First-principles data

When NiTeO4 (P21/c, #14) is calculated with Boltzmann equation in r2SCAN+U (remark: without scattering by spins), the r2SCAN+U anisotropy ratio (max/min) of the lattice thermal conductivity at room temperature is 1.63, the lattice thermal conductivity along the least conductive direction at room temperature (r2SCAN+U) is 15.82 W m⁻¹ K⁻¹ and the directionally averaged κL at room temperature (BTE, r2SCAN+U) is 19.51 W m⁻¹ K⁻¹. In experiments on NiPS3 (C2/m), the surface ionisation energy is 6.2 eV (UV photoelectron spectroscopy). When the (11-2) surface of NiPS3 (C2/m) (ending in S over S, Ni, P and S, from the bulk band edges) is calculated with r2SCAN+rVV10, the E_vac − E_VBM is 6.21 eV. When C12H8CdN10S2 (Aea2, #41) is calculated with r2SCAN+rVV10, the hull distance is 256 meV/atom, the E_coh per atom is 4.98 eV atom⁻¹ and the density is 1.92 g/cm³. We ran DFT-r2SCAN on Zr6NbIr5 (Cmmm, #65) and found that its total DOS at the Fermi energy calculated with SOC is 0.55 per eV per atom and its cohesive energy per atom with spin-orbit coupling (SOC) is 6.76 eV atom⁻¹. When Y4Mo2Si3C3 (C2/c, #15) is calculated with DFT-r2SCAN, the occupied C 2p band centre relative to EF is -3.24 eV. We ran DFT-HSE06 on the V_{O} defect in tantalum oxide phosphate (Pnma, #62) (site 4a: 0 0 0) (remark: further charges may be stable; By its imaginary polar vibration the perfect crystal would distort at 0 K, and these numbers are for the undistorted form) and found that its transition level (0/+2) above Ev is 3.90 eV and its transition level (0/+2) below Ec is 0.66 eV. We ran r2SCAN+SOC on LaAgSi (I41md, #109) and found that its density of states within about 0.2 eV of the Fermi energy is 0.649 states/eV per atom. When PtCuGaCd (F-43m, #216) is calculated with MACE-MPA-0 (machine-learned potential), the ΔHf is -0.20 eV atom⁻¹. Experiment gives unstrained AgInTe2 (I-42d) an electronic permittivity of 6.48 (300 K, E perpendicular to [111]). Experiment gives unstrained AgInTe2 (chalcopyrite, I-42d) a refractive index of 3.4. When AgInTe2 (I-42m) (+0.5% biaxial strain in the (110) plane) is calculated with DFT-r2SCAN, the minimum optical phonon frequency ω_min at the Γ point (imaginary modes negative) is 33.81 cm-1, the orientationally averaged electronic relative permittivity εr,∞ is 7.595 and the zero-frequency electronic refractive index (directional average) is 2.756. We ran DFT-r2SCAN on Y2CoPt3Ge4 (P-4m2, #115) and found that its bulk modulus B is 139 GPa. We ran r2SCAN+U on AgUF6 (P42/mcm) and found that its ΔHf is -3.13 eV atom⁻¹. When n-type conduction in C18H12N6O4Zn (C2, #5) is calculated with HSE06 + spin-orbit coupling (remark: The electrons are so heavy that they may hop rather than move in bands, which the calculation assumes), the Seebeck coefficient (1e+18 cm⁻³ doping, 600 K) is -740 uV/K, the Seebeck coefficient (1e+19 cm⁻³ doping, 600 K) is -542 uV/K, the Seebeck coefficient (1e+20 cm⁻³ doping, 600 K) is -343 uV/K and the Seebeck coefficient (1e+21 cm⁻³ doping, 600 K) is -140 uV/K. We ran r2SCAN+U on AgCu2IrCl8 (P-1) and found that its atomic volume is 22.7 Å^3/atom. When ordered Ge0.5Si0.5 (I4/mmm, #139) is calculated with DFT (LDA), the atomic volume is 17.1 Å^3/atom. When orthorhombic BaPdS2(110) deposited on hexagonal CuScO2(10-10) is calculated with r2SCAN+rVV10 with HSE06 band edges, the VBO (BaPdS2 − CuScO2) is 1.01 eV and the CBO (BaPdS2 − CuScO2) is -1.44 eV. We ran TPSS on CoNiAs (P4/nmm) and found that its density of states within about 0.2 eV of the Fermi energy is 0.318 states/eV per atom.